Simulation summary

r²SCAN run on MgMnRhPt, slab model of the (110) surface, roughly 9 Å in thickness, outermost Mg sites occupied by Cd finished: work function φ = 4.49 eV
PBEsol run on Pd3Te4(10-11) slab in R-3m, 3.5 Å thick layer (remark: doubtful) finished: work function φ = 4.77 eV
r²SCAN run on Sc2MgPd4Al in P4/mmm, (001) surface, ending in half a plane of Pd over ScMg finished: work function φ = 4.22 eV
r²SCAN+rVV10 run on AuIn4S3 in Pmmn, (100) surface, ending in AuIn4S3 over AuIn4S3 finished: work function φ = 4.25 eV
HISS run on HfPdAu2(001) slab in Pmmn, 10.0 Å thick layer finished: work function φ = 4.52 eV
r²SCAN run on Sr3PdCu(010) slab in P21/m, 8.3 Å thick layer finished: work function φ = 2.63 eV
PBEsol run on Y3Rh(100) slab in Pnma, 3.5 Å thick layer finished: work function φ = 3.12 eV
r²SCAN run on Y4PdGa12 in Im-3m, (100) surface, ending in PdGa8 over Ga finished: work function φ = 4.16 eV
r²SCAN run on FePd2Au(110) slab in P4/mmm, 5.9 Å thick layer finished: work function φ = 4.82 eV
r²SCAN run on Sr2Mn2CuAs2O2(112) slab in I-4m2 finished: work function φ = 4.19 eV
r²SCAN run on Co4Ni(231) slab in I4/m finished: work function φ = 4.64 eV
r²SCAN run on V3Cr2(001) slab in I4/mmm finished: work function φ = 3.39 eV
r²SCAN run on La2Cu2Ga(100) slab in Immm, 4.3 Å thick layer finished: work function φ = 2.83 eV
r²SCAN run on Ca4Fe9O17(100) slab in C2, a half layer of O termination above FeO finished: work function φ = 4.87 eV
PBEsol run on Co2ZnSi, (110) film, about 11 Å thick (on the ordered crystal's own axes), with Fe for the outermost Co finished: work function φ = 4.87 eV
r²SCAN run on nickel ditelluride(110) slab in Pa-3, Te termination above NiTe finished: work function φ = 4.72 eV [lab value: NiTe2 (P-3m1): work function = 4.5 eV (single crystal, (0001) face, 300 K, low-energy cutoff in two-photon photoemission)]
PBEsol run on RuAsSe(001) slab in P21/c, 14.1 Å thick layer (remark: doubtful) finished: work function φ = 4.89 eV
r²SCAN+rVV10 run on Sb4S3(0001) slab in R-3m, Sb termination above Sb and S finished: work function φ = 4.90 eV
r²SCAN run on ZrTaN(110) slab in P4/nmm finished: work function φ = 3.81 eV
PBEsol run on α-tungsten disilicide(110) slab finished: work function φ = 4.38 eV [lab value: WSi2 (I4/mmm): work function = 4.62 eV]
r²SCAN run on Pd5B2(110) slab in C2/c, a half layer of Pd termination above PdB finished: work function φ = 4.57 eV
r²SCAN run on Sc2NiCuGa4(102) slab in Amm2, a half layer of Sc termination above Sc and Ga finished: work function φ = 3.15 eV
r²SCAN+SOC run on Mg2La3Ag(101) slab in P4/mmm, 11.0 Å thick layer finished: work function φ = 2.81 eV
LDA run on Hf2TiNi(110) slab in P4/mmm, 4.4 Å thick layer finished: work function φ = 3.50 eV